DFT results

1. alpha-Sb2Te3, +1.2% shear strain between [11-20] and [0001]: HSE06+D3(BJ) theoretical VBM–CBM gap 0.17 eV; vs observed: unstrained Sb2Te3 (R-3m): band gap 0.28 eV
2. KRh2As2 in I4/mmm, (101) face, 11.4 Å film: r2SCAN+SOC (remark: doubtful: it includes the strain energy of another functional's geometry) surface energy 0.94 J m⁻²